Calculated properties

CeCaK2Se4 (space group #10) was studied in r2SCAN+rVV10, where its formation energy relative to the convex hull equals 6 meV per atom, its cohesive energy equals 4.29 eV atom⁻¹ and its ρ equals 4.03 g/cc.
CoNa4TeO6 (space group #13) was studied in r2SCAN+U, where its root-mean-square displacement of Na along one axis at 298 K equals 0.109 angstrom, its root-mean-square displacement of Co along one axis at 298 K equals 0.074 angstrom, its root-mean-square displacement of Te along one axis at 298 K equals 0.060 angstrom and its root-mean-square displacement of O along one axis at 298 K equals 0.079 angstrom.
Au9AgPt2 (space group #123) was studied in r²SCAN, where its average Bader volume per Pt atom equals 17.3 Å³, its average Bader volume per Ag atom equals 15.1 Å³ and its average Bader volume per Au atom equals 17.3 Å³.
AuLuSi (space group #187) (+0.75% uniaxial strain along [0001]) was studied in PET-OMat-S (machine-learned potential), where its average volume per atom equals 19 A^3/atom. Experimentally, unstrained AuLuSi (P-6m2) has a volume of 18.79 Å³/atom (diffraction).
YGe(010) [Cmcm] grown on MgCl2(0001) [P-3m1], coincidence cell 2 was studied in r2SCAN+rVV10 (remark: this method failed a lab check: work of separation), where its work per unit area to separate the interface into two free surfaces equals 0.247 J/m².
Within r²SCAN, La2FeC4 (space group Ibam) is found to have an average Bader volume per La atom of 20.6 Å³, an average Bader volume per Fe atom of 12.2 Å³ and an average Bader volume per C atom of 13.4 Å³.
Within LDA, ordered Cd0.75Hg0.25S0.25Te0.75 (space group #156) (-1.5% uniaxial strain along [11-20], other dimensions held) is found to have a strain energy Es of 1.627 meV per atom and a uniaxial stress σ (positive in tension) of -1.026 GPa.
Within r2SCAN+rVV10 and r2SCAN, AuSrBaSb (space group #216) is found to have a conduction-band Fröhlich electron–phonon coupling constant of 0.349, an electron polaron binding energy of 5.6 meV, a conduction-band polaron mass of 0.19 m0, a Fröhlich α (holes) of 0.405 and an Eb (hole polaron) of 6.5 meV.
Within r²SCAN, lead iodide hydroxide (Pb(OH)I) (space group #62) is found to have an average Bader volume per Pb atom of 24.7 Å³, an average Bader volume per O atom of 15.3 Å³, an average Bader volume per H atom of 2.9 Å³ and an average Bader volume per I atom of 45.5 Å³.
Within GGA-PBEsol, HgCsNO3Cl2 (space group #194) (+0.5% biaxial strain in the (10-10) plane) is found to have a strain energy Es of -0.042 meV per atom and a mean in-plane stress (negative in compression) of 0.096 GPa.
Within LDA, ordered ZnSe0.75Te0.25 (space group #160) is found to have an elastic constant C13 of 39.49 GPa, an elastic constant C33 of 121.0 GPa, an elastic constant C44 of 25.68 GPa, a ν (Hill average) of 0.305, a longitudinal sound velocity vl (polycrystalline) of 4.341 km/s and a polycrystalline transverse sound velocity of 2.299 km/s.
In2PuCl6 (space group P21/c) was studied in r2SCAN+U, where its formation energy relative to the convex hull equals 147 meV per atom and its ρ equals 3.84 g/cc.